Calculated properties

tetragonal BiSnHg (#107) by PBEsol (remark: doubtful: it relaxed to a cell whose proportions differ from the given one's by over 8%) → G_VRH 3.93 GPa, E_VRH 11.56 GPa, C11 75.55 GPa, C12 53.14 GPa, C13 58.46 GPa, C33 66.26 GPa
tetragonal Pb2BaIF5 (#129) by r2SCAN → one-dimensional r.m.s. amplitude of vibration of barium atoms at 0 K 0.042 Å, one-dimensional r.m.s. amplitude of vibration of lead atoms at 0 K 0.036 Å, one-dimensional r.m.s. amplitude of vibration of iodine atoms at 0 K 0.049 Å, one-dimensional r.m.s. amplitude of vibration of fluorine atoms at 0 K 0.070 Å
chalcopyrite AgGaTe2 (110) covered by cubic NiAl (110) by r2SCAN+rVV10 → minimum interfacial distance 2.31 Å, interfacial dipole 0.515 eV
Mn5O8 (C2/m) by r2SCANh → r2SCANh band gap 2.08 eV, minimum direct gap minus fundamental gap from r2SCANh 0.02 eV
hexagonal ordered Ta1.5Nb0.5S3 (#182) by r2SCAN → modulus of rigidity (G) 77.0 GPa, Young's modulus of elasticity 187 GPa, Poisson ratio (ν) 0.21, ρ_calc 7.47 g/cm^3, bulk modulus −V(∂P/∂V) 109 GPa, universal anisotropy index (5G_V/GR + KV/KR − 6) 0.03
tetragonal lithium nitride hydride (#88) by r2SCAN → magnitude of e²qQ/h at the N site 0.482 MHz, max. NQR freq. (N) 0.361 MHz, zz component of the H electric-field-gradient tensor in its principal axis system -0.106 ×10²¹ V/m², quadrupole asymmetry parameter for hydrogen 0.00, magnitude of e²qQ/h at the H site 0.0073 MHz, max. NQR freq. (H) 0.0055 MHz
2D heterostructure GeH/HfSSe by r2SCAN+rVV10 with HSE06 band edges (remark: unreliable, as it has next to no gap) → conduction band lineup (GeH measured from HfSSe) 1.63 eV
W2CoAl3 (R-3m), +3% biaxial strain in the (0001) plane by LDA (VWN) → average DOS within approximately ±0.2 eV of the Fermi level 0.317 states/eV per atom
monoclinic Pa2Li3KSe6 (#12) by r2SCAN+rVV10 → potassium 3p occupation number per atom 6.0, centroid of the occupied K 3p PDOS (E_VBM = 0) -13.96 eV, protactinium 6d occupation number per atom 2.4, protactinium 5f occupation number per atom 1.8, centroid of the occupied Pa 5f PDOS (E_VBM = 0) -1.02 eV, selenium 4p occupation number per atom 4.7
monoclinic Ba3Li4Si2N6 (#12) by r2SCAN → distance to the convex hull 20 meV atom⁻¹, E_coh per atom 4.34 eV atom⁻¹, ρ_calc 4.79 g/cm^3
wurtz-stannite CdAg2GeS4, holes by HSE06 + SOC → thermopower S with 1e+18 carriers/cm³ at 600 K 637 μV/K, thermopower S with 1e+19 carriers/cm³ at 600 K 440 μV/K, thermopower S with 1e+20 carriers/cm³ at 600 K 254 μV/K, thermopower S with 1e+21 carriers/cm³ at 600 K 113 μV/K
zircon-type lanthanum vanadate, vanadium self-interstitial, in the growth that favours it most by r2SCAN with HSE06 band edges → formation energy E_f of the defect with charge +5 for a Fermi level at the top of the valence band -9.34 eV, formation energy E_f of the defect with charge +4 for a Fermi level at the top of the valence band -8.93 eV, formation energy E_f of the defect with charge +3 for a Fermi level at the top of the valence band -7.07 eV, formation energy E_f of the defect with charge +2 for a Fermi level at the top of the valence band -5.40 eV, formation energy E_f of the defect with charge 0 for a Fermi level at the top of the valence band 1.97 eV
Cu2ZrSb2O4Se2 (I4/mmm) by r2SCAN → Cu 3d contribution to N(EF) in states per eV per Cu atom 0.011, Zr 4d contribution to N(EF) in states per eV per Zr atom 0.002, Sb 5s contribution to N(EF) in states per eV per Sb atom 0.004, Sb 5p contribution to N(EF) in states per eV per Sb atom 0.003, O 2p contribution to N(EF) in states per eV per O atom 0.002, Se 4p contribution to N(EF) in states per eV per Se atom 0.019
orthorhombic HgLaRbSe3 (#63) by r2SCAN+rVV10 → calculated energy gap 1.73 eV
cubic BiRhSe (#198), at 10 GPa by HSE06 → atomic volume 19.4 Å^3/atom
rhombohedral LiK2AsBr6 (#148) by r2SCAN+rVV10 → centroid of the occupied Br 4p PDOS (E_VBM = 0) -1.59 eV
cubic Li4BH10N3 (#199), electrons by r2SCAN + SOC → maximum power factor per unit relaxation time (PF/τ) at 300 K 3.2 ×10¹⁰ W/(m K² s), maximum power factor per unit relaxation time (PF/τ) at 600 K 8.5 ×10¹⁰ W/(m K² s), maximum power factor per unit relaxation time (PF/τ) at 900 K 14 ×10¹⁰ W/(m K² s)
triclinic AgGeF6 (#2) by r2SCAN (remark: without LO-TO splitting) → highest phonon wavenumber at q = 0 (without LO–TO splitting) 662 1/cm
Ag3SnTe4 (Pmn21) by r2SCAN+rVV10 → ρλ along the worst axis 49.1 ×10⁻¹⁶ Ω m²
SrCu2Se2 (C2/c) by PBEsol → G_VRH 15.76 GPa, E_VRH 42.97 GPa, Voigt-Reuss-Hill Poisson ratio ν_VRH 0.363, vL (polycrystal) 3.636 km/s, polycrystalline transverse sound velocity 1.684 km/s
simonite (HgTlAs3S6) by r2SCAN shifted to the HSE06 gap → calculated energy difference ΔE (absorption onset minus band gap) 0.19 eV, E_onset (direct absorption, α = 10/μm) 3.18 eV, direct optical absorption coefficient α at λ = 589 nm 0.00 per μm, ideal solar cell efficiency for a 0.5 μm thick absorber with direct absorption only 10.4 %
trigonal InNbTaC (#164) by MACE-MPA-0 (machine-learned potential) → bulk modulus K 168 GPa
trigonal ScK2Cs3F9 (#164) by r2SCAN → Js 0.038 T, spin polarization at the Fermi level -100 %
tetragonal Ba9Ge4O (#87), holes by r2SCAN + SOC (remark: The undoped crystal's own electrons and holes change the coefficient by 10 μV/K or more up to 10¹⁸ per cm³ at 300 K, up to 10²⁰ at 600 K and up to 10²⁰ at 900 K, and the second set's often at heavier doping and lower temperature too. Those values, of which some even have their sign reversed, hang on the gap, and on giving electrons and holes the same relaxation time. r2SCAN usually makes a gap too narrow. HSE06 gives these bands a gap of 0.39 eV) → thermopower S with 1e+18 carriers/cm³ at 600 K -190 μV/K, thermopower S with 1e+19 carriers/cm³ at 600 K 83 μV/K, thermopower S with 1e+20 carriers/cm³ at 600 K 302 μV/K, thermopower S with 1e+21 carriers/cm³ at 600 K 134 μV/K
BiInSbO6 (P42nm) by r2SCAN → zz component of the Bi electric-field-gradient tensor in its principal axis system 11.9 ×10²¹ V/m², quadrupole asymmetry parameter for bismuth 0.33, magnitude of e²qQ/h at the Bi site 121 MHz, max. NQR freq. (Bi) 20.0 MHz, zz component of the In electric-field-gradient tensor in its principal axis system 6.78 ×10²¹ V/m², quadrupole asymmetry parameter for indium 0.01
tetragonal ordered Ti0.75Hf0.25Zn (#123) by MACE-MPA-0 (machine-learned potential) → lowest Γ-point phonon frequency excluding acoustic modes (imaginary reported as negative) 78.99 1/cm
monoclinic CrNa3K3Br8 (#12) by r2SCAN + SOC → orbital moment of Cr with magnetisation in the [0.97 0 1] direction -0.007 μ_B
Rb3NiNp2O9 (P-3m1) by HSE06 → calculated minimum direct band gap 1.47 eV
zinc-blende ZnS (#216), -2% uniaxial strain along [001] by PBEsol → atomic volume 19.1 Å^3/atom; vs measured: unstrained ZnS (F-43m): volume = 20.51 Å³/atom (diffraction)
Cs2AgNbS4 (Fddd) by r2SCAN+rVV10 → averaged Cs self-IFC 27 N/m, averaged Ag self-IFC 68 N/m, averaged Nb self-IFC 410 N/m, averaged S self-IFC 126 N/m
orthorhombic Mg2Y2La (#63) by r2SCAN (remark: the magnetic order is undecided) → maximum local magnetic moment 0.11 μ_B, Js 0.05 T, magnitude of the spin polarisation P at the Fermi energy 2 %, FM stabilisation energy against the most favourable competing order 2 meV per magnetic atom
tetragonal NpNa2GeO6 (#84) by r2SCAN shifted to the HSE06 gap → refractive index in the long-wavelength limit 1.78, high-frequency dielectric constant 3.18, n(589 nm) 1.81, long-wavelength birefringence 0.067, birefringence at 589 nm 0.064, Abbe value 38